Mg3PtN in Pm-3m was studied in r2SCAN, where its formation energy equals -0.73 eV per atom.
LiZrNTe in P3m1 was studied in r2SCAN+rVV10, where its atomic volume equals 18.3 A^3/atom.
Within r2SCAN, delta′-SrSiO3 is found to have an average self-force constant of Sr of 119 N/m, an average self-force constant of Si of 747 N/m and an average self-force constant of O of 302 N/m.
Within HSE06 with spin–orbit coupling, rock-salt YAs in Fm-3m is found to have a carrier concentration n = p in the undoped material at 300 K of 2e+20 per cm³, a carrier concentration n = p in the undoped material at 600 K of 2.1e+20 per cm³ and a carrier concentration n = p in the undoped material at 900 K of 2.4e+20 per cm³.
NaCl-type InTe (-1% [111] uniaxial strain) was studied in MS2, where its atomic volume equals 29.1 A^3/atom. Measurements on unstrained InTe (Fm-3m) find a volume of 29.22 Å³/atom (diffraction).
Ce3Y5N8 in R-3m was studied in r2SCAN, where its magnetization M equals 0.11 μB/atom.
Within r2SCAN+U shifted to the HSE06 gap, Cr14MoO24 in P-1 is found to have a calculated absorption threshold measured from the band-gap energy of 0.07 eV, an E_onset (direct absorption, α = 10/μm) of 4.22 eV, a direct optical absorption coefficient α at λ = 589 nm of 2.2 per μm and a theoretical maximum power conversion efficiency of a 0.5 μm thick solar cell from direct absorption of 19.6 %.
Within r2SCAN+rVV10 with HSE06 band edges, Sb vacancy in hexagonal Rb3Sb in P63/mmc (remark: further charges may be stable) is found to have a trap level Et − Ev (+2/+1) of 0.21 eV, a trap depth Ec − Et (+2/+1) of 0.44 eV, a trap level Et − Ev (+1/0) of 0.63 eV and a trap depth Ec − Et (+1/0) of 0.02 eV.
Ag4Al in P213 was studied in r2SCAN, where its formation energy equals -0.06 eV per atom.
Within r2SCAN+rVV10, TaHfAlOx glass (Ta:Hf:Al = 42:39:19) (remark: a learned potential made the glass) is found to have a Born effective charge averaged over Al atoms of 3.17 e, a Born effective charge averaged over Hf atoms of 5.03 e, a Born effective charge averaged over O atoms of -2.36 e and a Born effective charge averaged over Ta atoms of 5.76 e.
Within Stillinger-Weber (force field), Zn8S6SeTe in R3m is found to have an elastic stiffness c44 of 25.23 GPa, a Poisson's ratio (Voigt–Reuss–Hill average) of 0.351, a longitudinal wave velocity of the polycrystalline aggregate of 5.673 km/s, a transverse sound velocity vt of the polycrystalline aggregate of 2.718 km/s and a Debye temperature (elastic) of 327.4 K.
Within r2SCAN, YCo2CP in Cmcm is found to have a ρ × λ (worst axis) of 30.1 ×10⁻¹⁶ Ω m².